Computed values

formula & symmetry & case & theory & result & measured \\
\hline
tetragonal Al1 Nb1 Ru2 & P4/mmm & - & PET-OMAD-S (machine-learned potential) & lowest Γ-point phonon frequency excluding acoustic modes (imaginary reported as negative) 161.5 cm⁻¹; direction-averaged CLTE at 300 K 6.807 10⁻⁶/K; linear thermal expansion coefficient perpendicular to the c axis at 300 K 6.048 10⁻⁶/K; linear thermal expansivity along c at 300 K 8.326 10⁻⁶/K; mean Gruneisen parameter ⟨γ⟩ (300 K) 1.728; C$_{P}$(T = 300 K) 91.76 J/(mol K) & - \\
LiF & Fm-3m & - & r2SCAN, harmonic & band-edge frequency ratio f$_{upper}$/f$_{lower}$ of the first phononic bandgap calculated with r2SCAN (1 if no gap exists) 1; zero-point energy (r2SCAN) 62.5 meV atom⁻¹; r2SCAN vibrational entropy at 298 K 34.2 J/(mol K); C$_{V}$(298 K) from r2SCAN harmonic phonons 39.8 J/(mol K) & standard entropy = 35.9 J/(mol K) (cubic, 298 K), heat capacity = 41.6 J/(mol K) (298 K) \\
trigonal Al2 Ge2 Mg1 & P$\bar{3}$m1 & element: Ge & PBEsol, harmonic & ratio of upper to lower edge frequency of the lowest phonon band gap (PBEsol, 1 if no gap) 1.1; zero-point vibrational energy calculated with PBEsol 35.3 meV atom⁻¹; PBEsol vibrational entropy S$_{vib}$ at 298 K 157.5 J/(mol K); mean vibration frequency ⟨ω⟩ of germanium atoms with the PBEsol functional 146 cm⁻¹; PBEsol ⟨F⟩ of Ge 119 N/m; DFT-PBEsol per-axis ⟨u²⟩^(1/2) of Ge at T = 0 K 0.0461 Å & - \\
orthorhombic Al1 O8 Pt2 Ta1 & Cmm2 & - & a learned potential, quasi-harmonic to first order, at constant pressure, on a structure that the potential relaxed and DFT didn't & heat capacity at constant pressure at 300 K by a learned potential 208 J/(mol K) & - \\
tetragonal Br2 H2 Hf1 & P$\bar{4}$m2 & element: H & a learned potential, harmonic, at constant volume, on a structure that the potential relaxed and DFT didn't & lattice specific heat C$_{v}$ at 298 K (harmonic phonons, ML potential) 85.5 J/(mol K) & - \\
tetragonal In1 N4 Sc3 & I4/mmm & - & PET-OMAD-S (machine-learned potential) & entropy at 298.15 K 143.36 J/(mol K) & - \\
hexagonal Cl13 Li4 Na3 Zn3 & P6$_{3}$ & - & a learned potential, harmonic, at constant volume, on a structure that the potential relaxed and DFT didn't & lattice specific heat C$_{v}$ at 298 K (harmonic phonons, ML potential) 527 J/(mol K) & - \\
AlB2-type HfB$_{2}$ & - & - & PET-OMAD-S (machine-learned potential) & direction-averaged CLTE at 300 K 4.857 10⁻⁶/K; mean Gruneisen parameter ⟨γ⟩ (300 K) 1.146; C$_{P}$(T = 300 K) 50.61 J/(mol K); entropy at 298.15 K 45.93 J/(mol K) & linear thermal expansion coefficient = 5.7 10⁻⁶/K, heat capacity = 49.45 J/(mol K) (298 K), standard entropy = 10.2 cal/(mol K) (298 K) \\
La3Au3Sb4 & I-43d & - & r2SCAN+rVV10, harmonic & r2SCAN vibrational entropy at 298 K 448 J/(mol K); lowest wavenumber of the cell-doubling phonons calculated with r2SCAN (negative if imaginary) 40 cm⁻¹; highest q = 0 phonon frequency from the analytic part of the r2SCAN dynamical matrix 153 cm⁻¹; average phonon frequency ⟨ω⟩ calculated with r2SCAN 102 cm⁻¹; zero-point energy (r2SCAN) 18.9 meV atom⁻¹; band-edge frequency ratio f$_{upper}$/f$_{lower}$ of the first phononic bandgap calculated with r2SCAN (1 if no gap exists) 1.13 & - \\
rhombohedral AgBiSe2 & R-3m & temperature: 300 & PET-OMAD, anharmonic (SCPH), at 300 K (on a structure that the potential relaxed and DFT didn't) & equilibrium volume at 300 K (SCPH, MLIP) 24.16 A^3/atom; lattice vibrational entropy at T = 300 K (SCPH, ML force field) 192.0 J/(mol K) & volume = 24.77 Å³/atom (diffraction); AgBiSe2 (P-3m1): standard entropy = 205 J/(mol K) (298 K, EMF) \\
rock-salt ZrN & - & pressure: 5 GPa & DFT-PBEsol & direction-averaged CLTE at 300 K 5.567 10⁻⁶/K; mean Gruneisen parameter ⟨γ⟩ (300 K) 1.737; C$_{P}$(T = 300 K) 39.50 J/(mol K); entropy at 298.15 K 36.70 J/(mol K) & ZrN (B1, Fm-3m) at ambient pressure: heat capacity = 40.4 J/(mol K) (298 K); ZrN (Fm-3m) at ambient pressure: linear thermal expansion coefficient = 7.24 10⁻⁶/K (293 to 1373 K, porosity 4.4%), standard entropy = 9.29 cal/(mol K) (298 K, S298 - S0, without zero-point entropy) \\
cubic Br1 I3 Na4 & Pm$\bar{3}$m & - & DFT-PBEsol & direction-averaged CLTE at 300 K 49.43 10⁻⁶/K; mean Gruneisen parameter ⟨γ⟩ (300 K) 2.040; C$_{P}$(T = 300 K) 213.36 J/(mol K); entropy at 298.15 K 390.16 J/(mol K) & - \\
Na3ErCl6 & Fddd & - & r2SCAN+rVV10, harmonic & band-edge frequency ratio f$_{upper}$/f$_{lower}$ of the first phononic bandgap calculated with r2SCAN (1 if no gap exists) 1; zero-point energy (r2SCAN) 28.5 meV atom⁻¹; r2SCAN vibrational entropy at 298 K 363 J/(mol K) & - \\
orthorhombic Ca1 Co2 O6 Y1 & Imm2 & double counting: following, kelvin: 600 & PBEsol+DMFT at 600 K & magnetic-ion character at the poorer band edge in DMFT, set to 0 if gapless or if a wide band determines the gap 0.0 %; electronic heat capacity coefficient by DMFT 69 mJ/(mol K²) & - \\
Ga2NP & P3m1 & - & DFT-PBEsol & lowest Γ-point phonon frequency excluding acoustic modes (imaginary reported as negative) 88.93 cm⁻¹; direction-averaged CLTE at 300 K 6.224 10⁻⁶/K; linear thermal expansion coefficient perpendicular to the c axis at 300 K 7.611 10⁻⁶/K; linear thermal expansivity along c at 300 K 3.450 10⁻⁶/K; mean Gruneisen parameter ⟨γ⟩ (300 K) 0.934; C$_{P}$(T = 300 K) 83.16 J/(mol K) & - \\
orthorhombic Ag1 Ca2 Pd2 & Immm & - & DFT-PBEsol & lowest Γ-point phonon frequency excluding acoustic modes (imaginary reported as negative) 65.21 cm⁻¹; direction-averaged CLTE at 300 K 13.07 10⁻⁶/K; mean Gruneisen parameter ⟨γ⟩ (300 K) 1.459; C$_{P}$(T = 300 K) 123.55 J/(mol K); entropy at 298.15 K 200.40 J/(mol K) & - \\
trigonal Ca1 F6 Gd1 Na1 & P3 & - & PBEsol, harmonic & PBEsol vibrational entropy S$_{vib}$ at 298 K 221.4 J/(mol K); PBEsol frequency of the softest cell-doubling mode (negative values denote imaginary modes) 69 cm⁻¹; PBEsol wavenumber of the highest mode at q = 0 with no LO-TO correction 418 cm⁻¹; average phonon frequency (PBEsol) 244 cm⁻¹; zero-point vibrational energy calculated with PBEsol 45.3 meV atom⁻¹; ratio of upper to lower edge frequency of the lowest phonon band gap (PBEsol, 1 if no gap) 1 & - \\
orthorhombic Al1 Co2 Li1 O4 & Cmmm & element: Li & harmonic phonons (r2SCAN+U, with PBEsol+U's Born charges) & upper limit over lower limit of the lowest-frequency gap in the r2SCAN+U phonon spectrum (set to 1 without a gap) 1; E$_{ZPE}$ (r²SCAN+U) 67.6 meV atom⁻¹; phonon entropy at 298 K calculated with r²SCAN+U 133.6 J/(mol K); C$_{V}$ at 298 K (harmonic, r²SCAN+U) 152.8 J/(mol K); average vibrational frequency of Li atoms (r2SCAN+U) 278 cm⁻¹; Li mean force constant ⟨F⟩ from r2SCAN+U 35 N/m & - \\
orthorhombic Ba1 F1 O3 V1 & Pnma & - & r2SCAN, harmonic & band-edge frequency ratio f$_{upper}$/f$_{lower}$ of the first phononic bandgap calculated with r2SCAN (1 if no gap exists) 1.28; zero-point energy (r2SCAN) 61.8 meV atom⁻¹; r2SCAN vibrational entropy at 298 K 142.2 J/(mol K) & - \\
tetragonal As1 Cu4 P1 & P4/mmm & - & a learned potential, quasi-harmonic to first order, at constant pressure, on a structure that the potential relaxed and DFT didn't & heat capacity at constant pressure at 300 K by a learned potential 144.6 J/(mol K) & - \\
cubic HgTe & F$\bar{4}$3m & - & DFT-PBEsol & mean Gruneisen parameter ⟨γ⟩ (300 K) 0.540; C$_{P}$(T = 300 K) 49.10 J/(mol K); entropy at 298.15 K 106.40 J/(mol K) & Grüneisen parameter = -1.2 (limit T to 0 K, from thermal data), heat capacity = 53.8 J/(mol K) (300 K), standard entropy = 27 cal/(mol K) (298 K) \\
orthorhombic Mn1 N3 Tb2 & Immm & - & PBEsol, harmonic, at constant volume & isochoric heat capacity at T = 298 K from harmonic lattice dynamics (DFT-PBEsol) 120.0 J/(mol K) & - \\
antifluorite Na2S & Fm-3m & - & DFT-PBEsol & direction-averaged CLTE at 300 K 25.73 10⁻⁶/K; mean Gruneisen parameter ⟨γ⟩ (300 K) 1.342; C$_{P}$(T = 300 K) 72.72 J/(mol K); entropy at 298.15 K 95.73 J/(mol K) & heat capacity = 79.45 J/(mol K) (298 K), standard entropy = 23.4 cal/(mol K) (298 K) \\
CuPt-ordered InGaP$_{2}$ & R3m & - & DFT-PBEsol & lowest Γ-point phonon frequency excluding acoustic modes (imaginary reported as negative) 63.15 cm⁻¹; direction-averaged CLTE at 300 K 5.249 10⁻⁶/K; linear thermal expansion coefficient perpendicular to the c axis at 300 K 5.538 10⁻⁶/K; linear thermal expansivity along c at 300 K 4.673 10⁻⁶/K; mean Gruneisen parameter ⟨γ⟩ (300 K) 0.708; C$_{P}$(T = 300 K) 89.44 J/(mol K) & - \\
KAu3S2 & P-3m1 & element: K & a learned potential, harmonic, on a structure that the potential relaxed and DFT didn't & edge ratio ν$_{high}$/ν$_{low}$ of the lowest-lying vibrational band gap predicted by an ML potential (1 for a gapless spectrum) 2.3; E$_{ZP}$ (ML potential) 26.5 meV atom⁻¹; vibrational entropy at 298 K by a learned potential 268.2 J/(mol K); centroid of the K partial VDOS from a machine-learned force field (MLFF) 73 cm⁻¹; √⟨u²⟩ per Cartesian direction for K at T = 298 K (machine-learned force field) 0.207 Å & - \\
rhombohedral Br5 Fr2 I1 & R$\bar{3}$m & temperature: 300 & PET-MAD, anharmonic (SCPH), at 300 K, on a structure that the potential relaxed and DFT didn't & equilibrium volume at 300 K (SCPH, MLIP) 40.04 A^3/atom; lattice vibrational entropy at T = 300 K (SCPH, ML force field) 436.8 J/(mol K) & - \\
tetragonal As4 Ho2 Mg1 Zr1 & P4/mmm & - & PBEsol, quasi-harmonic to first order, at constant pressure, with the electrons' part, if any & heat capacity at constant pressure at 300 K by PBEsol 195.2 J/(mol K) & - \\
KLuO2 & P63/mmc & element: Lu & PBEsol, harmonic & ratio of upper to lower edge frequency of the lowest phonon band gap (PBEsol, 1 if no gap) 1.03; zero-point vibrational energy calculated with PBEsol 47.9 meV atom⁻¹; PBEsol vibrational entropy S$_{vib}$ at 298 K 101.2 J/(mol K); isochoric heat capacity at T = 298 K from harmonic lattice dynamics (DFT-PBEsol) 86.0 J/(mol K); mean vibration frequency ⟨ω⟩ of lutetium atoms with the PBEsol functional 135 cm⁻¹; DFT-PBEsol per-axis ⟨u²⟩^(1/2) of Lu at T = 298 K 0.065 Å & - \\
rhombohedral B2 O6 Sb1 Tl1 & R$\bar{3}$ & - & r2SCAN, harmonic & band-edge frequency ratio f$_{upper}$/f$_{lower}$ of the first phononic bandgap calculated with r2SCAN (1 if no gap exists) 1.17; zero-point energy (r2SCAN) 95.8 meV atom⁻¹; r2SCAN vibrational entropy at 298 K 187 J/(mol K) & - \\
NiAs-type PdSb & - & - & PET-OMAD-S (machine-learned potential) & lowest Γ-point phonon frequency excluding acoustic modes (imaginary reported as negative) 89.35 cm⁻¹; direction-averaged CLTE at 300 K 12.38 10⁻⁶/K; linear thermal expansion coefficient perpendicular to the c axis at 300 K 8.423 10⁻⁶/K; linear thermal expansivity along c at 300 K 20.30 10⁻⁶/K; mean Gruneisen parameter ⟨γ⟩ (300 K) 2.084; C$_{P}$(T = 300 K) 49.58 J/(mol K) & - \\
cubic Cd1 Sc2 Zn1 & Fm$\bar{3}$m & - & PET-OMAD-S (machine-learned potential) & direction-averaged CLTE at 300 K 13.71 10⁻⁶/K; mean Gruneisen parameter ⟨γ⟩ (300 K) 1.465; C$_{P}$(T = 300 K) 97.44 J/(mol K); entropy at 298.15 K 152.36 J/(mol K) & - \\
cubic Ge1 Ru1 & Pm$\bar{3}$m & element: Ge & PBEsol, harmonic & ratio of upper to lower edge frequency of the lowest phonon band gap (PBEsol, 1 if no gap) 1; zero-point vibrational energy calculated with PBEsol 33.3 meV atom⁻¹; PBEsol vibrational entropy S$_{vib}$ at 298 K 60.8 J/(mol K); mean vibration frequency ⟨ω⟩ of germanium atoms with the PBEsol functional 184 cm⁻¹; PBEsol ⟨F⟩ of Ge 152 N/m; DFT-PBEsol per-axis ⟨u²⟩^(1/2) of Ge at T = 0 K 0.0369 Å & - \\